{"compound": "I-42d CdSnAs2(101) on C2/m Al2O3(100)", "method": "r2SCAN+rVV10 with HSE06 band edges", "valence-band offset (film minus the substrate) [eV]": 2.92, "conduction-band offset (film minus the substrate) [eV]": -3.53}
{"compound": "Cu2Ir", "space_group": "P-3m1", "method": "r2SCAN", "average volume of iridium atoms by Bader partitioning [Å^3]": 15.6, "average volume of copper atoms by Bader partitioning [Å^3]": 11.2}
{"compound": "LaSiBO5", "space_group": "P31", "method": "r2SCAN", "boron electric field gradient (Vzz) [×10²¹ V/m²]": 0.57, "η of the EFG at B": 0.86, "magnitude of CQ(B) [MHz]": 0.555, "maximum boron nuclear quadrupole resonance (NQR) frequency [MHz]": 0.309}
{"compound": "Cu3AuS2", "space_group": "R32", "method": "MACE-MPA-0 (machine-learned potential)", "E_form [eV atom⁻¹]": -0.11}
{"compound": "Co3Ge2", "space_group": "Cmcm", "method": "r2SCAN", "nearest-neighbour bond length d(Co–Ge) [angstrom]": 2.36}
{"compound": "BrFILa", "space_group": "R3m", "method": "r2SCAN+rVV10", "electron eff. mass (ab plane) [mₑ]": 5.1}
{"compound": "C4H6O4Zn", "space_group": "P21/c", "method": "r2SCAN+rVV10", "atomic volume [A^3/atom]": 9.9, "measured": "volume 11.04 Å³/atom (293 K, diffraction)"}
{"compound": "Ca3Rh2Ga3", "space_group": "Pnma", "system": "neutral Ga vacancy, site 4c at 0.36 0.25 0.58, Ga-rich", "method": "r2SCAN", "formation energy of the unrelaxed defect [eV]": 2.21, "change in total magnetic moment [μB]": 0.0}